Formula  Symmetry  Case  Theory  Volume per atom [Å3/atom]  lab value
LaAg2AlIn  I4mm  3/3 SL  PET-OMat-S (machine-learned potential)  23  -
GaAl2P3  I-4m2  (001) plane strained biaxially by +1%  PBEsol  21  -
Ti2MoAs5  Cm  -  r2SCAN+rVV10  17  -
Ti3Ir2NiZnAl2  Amm2  -  r2SCAN  15  -
B2H6  P21/c  -  r2SCAN+rVV10  9  volume = 9.92 Å³/atom (diffraction)
BaMg2Ni3  P4/mmm  -  r2SCAN  18  -
AsP  C2/m  -  r2SCAN+rVV10  22  -
NbW3Co3NiGe4  Pm  -  SevenNet-0 (machine-learned potential)  14  -
NbV3O8  P2/m  -  HSE06  10  -
Ba3FeUSe6  R-3c  -  r2SCAN+rVV10  29  -
La3AsO6  R-3  -  SevenNet-l3i5 (machine-learned potential)  17  -
Y2Ir3Si  P63/mmc  -  r2SCAN  17  -
TiVO4  P1  -  r2SCAN+U  11  -
Ir2CrSi  I4/mmm  -  r2SCAN  13  -
AuCuBr6  R-3  -  HISS  27  -
Au7Ag6  R-3m  -  PET-OMat-S (machine-learned potential)  19  -
K4RhIr3S8  R-3m  -  r2SCAN  20  -
Mn2Pu5S12  C2/m  -  r2SCAN  23  -
NdB  Cmcm  -  r2SCAN+D4  21  -
TaMnPt6  P4/mmm  -  r2SCAN  15  -
W2VSi2Ge  Cmmm  -  r2SCAN  14  -
CaZn4  I4/mmm  -  r2SCAN  18  -
YSeO3F  P21/m  -1.5% uniaxial strain along [100]  r2SCAN+D3(BJ)-ATM  16  -
Cs3Sn2Cl7  I4/mmm  -  r2SCAN+rVV10  36  -
cubic Laves phase ThOs2  -  -  r2SCAN  19  volume = 19.04 Å³/atom (diffraction)
NiCo3Ge3Si  R3  (10-10) plane strained biaxially by -2.4%  PET-MAD-S 1.6 (machine-learned potential)  11  -
Cu3In  Fm-3m  -  HSE06  14  -
ordered TiMg0.5Zn0.5Ga  P-6m2  1/1 SL  HSEsol  16  -
HgCd5S3Se3  P3m1  -  PET-OMat-S+D3(BJ) (machine-learned potential)  27  -
ZrSnS4  P3m1  2 + 2 superlattice  r2SCAN+D3(BJ)  23  -
ordered Bi2Se0.5S0.5Te2  C2/m  C2/m ordering, 67% unlike pairs  GFN1-xTB (tight binding)  28  -
Ti3VSe3Te5  P3m1  -  rev-vdW-DF2  25  -